C2/m Gd3BiO3(20-1) contacted by I4/mmm Pt2Si(101), coincidence cell 2; r2SCAN+rVV10 with HSE06 band edges (remark: this method failed a lab check: a barrier's change between two metals on one substrate; 4f levels left out); barrier height ΦBn 0.912 eV; barrier height ΦBp -0.291 eV
VNi9Zn2 (P4/mmm); r2SCAN with spin–orbit coupling; total spin magnetisation (μ₀M_spin) 0.21 T
monoclinic Bi2CaNiO6 (No. 14); r2SCAN+U; occupation n_6s per Bi atom 1.7; occupied Bi 6s band center relative to the valence band maximum -8.50 eV; occupation n_6p per Bi atom 1.4; occupied Bi 6p band center relative to the valence band maximum -3.53 eV; occupation n_3d per Ni atom 7.9; occupied Ni 3d band center relative to the valence band maximum -4.04 eV
In3AlP3As (R3m); DFT (r2SCAN); heat of formation -0.45 eV/atom
tetragonal Al5CaRh (No. 123), Zr atom occupying a Ca lattice site, 1 in every 4 substituted; TM (remark: doubtful: it includes the strain energy of another functional's geometry); substitutional energy -1.68 eV
tetragonal Nb4Pt3Rh (No. 123); DFT (r2SCAN); energy width ΔE of the hyperbolic window 0.00 eV; average interband contribution to Im(ε) in the 800–2500 nm range 35
triclinic C13H10CdFNO5 (No. 2); r2SCAN+rVV10; Pugh's ratio B/G 2.32; longitudinal wave velocity 3.46 km s⁻¹; transverse sound velocity 1.81 km s⁻¹; Debye sound velocity vD 2.03 km s⁻¹; Debye temp. 278 K; amorphous limit of the lattice thermal conductivity 0.84 W m⁻¹ K⁻¹
orthorhombic Cs2LiSe4Ta (No. 70); r2SCAN+rVV10; calculated direct gap Eg^dir 2.49 eV; calculated Eg^SOC 2.49 eV
orthorhombic AgKSe (No. 63); hybrid DFT (HSE06); lowest q = 0 optical phonon frequency ν_opt (minus sign if imaginary) 42.71 cm⁻¹
V3Se4 (P63/m); DFT (r2SCAN); d ln μ/d ln V of the magnetic moment μ 0.56; bulk modulus 47.1 GPa
Pb4S2SeTe (C2/m), (100) surface, 14.0 Å film; DFT (r2SCAN); E_surf 0.39 J/m2
tetragonal CaPbTe2 (No. 141); r2SCAN+rVV10; ρ_calc 6.25 g cm⁻³; formation energy ΔEcp relative to the most competing phases 13 meV per atom; cohesive energy 3.76 eV/atom
monoclinic Bi10Ca2O17 (No. 8); r2SCAN with spin–orbit coupling; r2SCAN band gap with spin-orbit coupling 1.53 eV
BaTiS3 (P21/m); r2SCAN+rVV10; volume 24.2 Å³/atom; vs measured: BaTiS3 (P63/mmc): volume 22.92 Å³/atom (diffraction)
hexagonal GeMnRh (No. 194); DFT (r2SCAN); Mn 3d partial density of states at the Fermi level per eV per Mn atom 0.31; Rh 4d partial density of states at the Fermi level per eV per Rh atom 0.47; Ge 4s partial density of states at the Fermi level per eV per Ge atom 0.039; Ge 4p partial density of states at the Fermi level per eV per Ge atom 0.31
Sn20Te9S30Cl20 (P1); r2SCAN+rVV10; net magnetization 0.00 μ_B/atom